Simulation summary

Calculations on fcc Sr with PET-OMAD-S (machine-learned potential) yield a mean linear thermal expansion coefficient at 300 K of 23.64 10⁻⁶/K, a mean Grüneisen parameter at 300 K of 1.047, a heat capacity at constant pressure at 300 K of 25.25 J/(mol K) and an entropy at 298.15 K of 53.64 J/(mol K). When it is measured, the linear thermal expansion coefficient is 22.5 10⁻⁶/K (298 K), the Grüneisen parameter is 1.1 (298 K, approximate), the heat capacity is 25.15 J/(mol K) (α (A1), 298 K) and the standard entropy is 52.3 J/(mol K) (α, 298 K).

With DFT-LDA, we obtain for cubic F2Sr a lowest optical phonon at the zone centre (negative if imaginary) of 236.6 cm⁻¹, a mean linear thermal expansion coefficient at 300 K of 15.39 10⁻⁶/K, a mean Grüneisen parameter at 300 K of 1.609, a heat capacity at constant pressure at 300 K of 68.67 J/(mol K) and an entropy at 298.15 K of 78.06 J/(mol K). Measurements on it find a linear thermal expansion coefficient of 18.4 10⁻⁶/K (fluorite, 300 K), a Grüneisen parameter of 1.62 (CaF2 structure, thermodynamic), a heat capacity of 69.9 J/(mol K) (295 K) and a standard entropy of 82.1 J/(mol K) (298 K).

With a learned potential, harmonic, on a structure that the potential relaxed and DFT didn't, we obtain for BaSnCl4 (Amm2) a ratio of the lowest phonon gap's upper edge to its lower (1 if there is no gap) by a learned potential of 1, a zero-point energy by a learned potential of 22.8 meV per atom and a vibrational entropy at 298 K by a learned potential of 249.6 J/(mol K).

Calculations on B4CoTh (Cmmm) with PET-MAD, quasi-harmonic to first order, at constant pressure, on a structure that the potential relaxed and DFT didn't yield a heat capacity at constant pressure at 300 K by a learned potential of 109.2 J/(mol K).

With GGA-PBE, we obtain for FK (Fm-3m) (5 GPa) a mean linear thermal expansion coefficient at 300 K of 18.45 10⁻⁶/K, a mean Grüneisen parameter at 300 K of 1.325, a heat capacity at constant pressure at 300 K of 47.36 J/(mol K) and an entropy at 298.15 K of 60.42 J/(mol K). Measurements on FK (Fm-3m) at ambient pressure find a linear thermal expansion coefficient of 30 10⁻⁶/K, a Grüneisen parameter of 1.52 (295 K, quoted experimental value), a heat capacity of 49 J/(mol K) (300 K) and a standard entropy of 66.6 J/(mol K) (298.15 K, evaluated compilation).

With GGA-PBEsol, we obtain for VW (Pm-3m) a mean linear thermal expansion coefficient at 300 K of 5.787 10⁻⁶/K, a mean Grüneisen parameter at 300 K of 1.683, a heat capacity at constant pressure at 300 K of 47.10 J/(mol K) and an entropy at 298.15 K of 57.38 J/(mol K).

With PET-OMAD-S (machine-learned potential), we obtain for HgNa2O2 (I4/mmm) a lowest optical phonon at the zone centre (negative if imaginary) of 112.6 cm⁻¹, a mean linear thermal expansion coefficient at 300 K of 25.06 10⁻⁶/K, a thermal expansion coefficient across the c axis at 300 K of 27.18 10⁻⁶/K, a thermal expansion coefficient along the c axis at 300 K of 20.81 10⁻⁶/K, a mean Grüneisen parameter at 300 K of 1.338 and a heat capacity at constant pressure at 300 K of 112.55 J/(mol K).

Calculations on AcC6 (P6/mmm) with PBEsol, harmonic, at constant volume yield a harmonic heat capacity at 298 K by PBEsol of 82.6 J/(mol K).

With self-consistent phonons (a learned potential corrected by r2SCAN, on DFT's structure as the potential relaxed it when warm), we obtain for Ca4Ga3Si5 (Fmm2) (temperature: 300) a lowest static frequency in the superlattice at 300 K by SCPH in a potential corrected to r2SCAN of 13 cm⁻¹, a static frequency of the softest mode that doubles the cell at 300 K by SCPH in a potential corrected to r2SCAN of 15 cm⁻¹, a static frequency of the lowest optical mode at Γ at 300 K by SCPH in a potential corrected to r2SCAN of 21 cm⁻¹, an anharmonicity σ, with zero-point motion, at 300 K by SCPH in a potential corrected to r2SCAN of 0.39, a vibrational free energy at 300 K by SCPH in a potential corrected to r2SCAN of -12.7 meV per atom and a vibrational entropy at 300 K by SCPH in a potential corrected to r2SCAN of 377 J/(mol K).

With GGA-PBE, we obtain for NaCl-type BaS a mean linear thermal expansion coefficient at 300 K of 14.51 10⁻⁶/K, a mean Grüneisen parameter at 300 K of 1.512, a heat capacity at constant pressure at 300 K of 49.16 J/(mol K) and an entropy at 298.15 K of 81.00 J/(mol K). Measurements on it find a linear thermal expansion coefficient of 12 10⁻⁶/K (cubic, 298 to 1273 K), a heat capacity of 49 J/(mol K) (298 K) and a standard entropy of 18.7 cal/(mol K) (298.15 K, low-temperature calorimetry).

Calculations on scheelite CaO4W with GGA-PBEsol yield a lowest optical phonon at the zone centre (negative if imaginary) of 72.90 cm⁻¹, a mean linear thermal expansion coefficient at 300 K of 10.70 10⁻⁶/K, a mean Grüneisen parameter at 300 K of 1.065, a heat capacity at constant pressure at 300 K of 114.66 J/(mol K) and an entropy at 298.15 K of 129.90 J/(mol K). When it is measured, the linear thermal expansion coefficient is 14.1 10⁻⁶/K (scheelite, polycrystal, 298 to 1123 K, dilatometry), the Grüneisen parameter is 1.248 (tetragonal, 293 K, Hill average of measured adiabatic single-crystal elastic constants), the heat capacity is 113.3 J/(mol K) (tetragonal, 293 K) and the standard entropy is 126.4 J/(mol K) (scheelite, 298.15 K).

With PBEsol, quasi-harmonic to first order, at constant pressure, with the electrons' part, if any, we obtain for Cl2Cu4La5O4P4 (I4/mmm) a heat capacity at constant pressure at 300 K by PBEsol of 439 J/(mol K).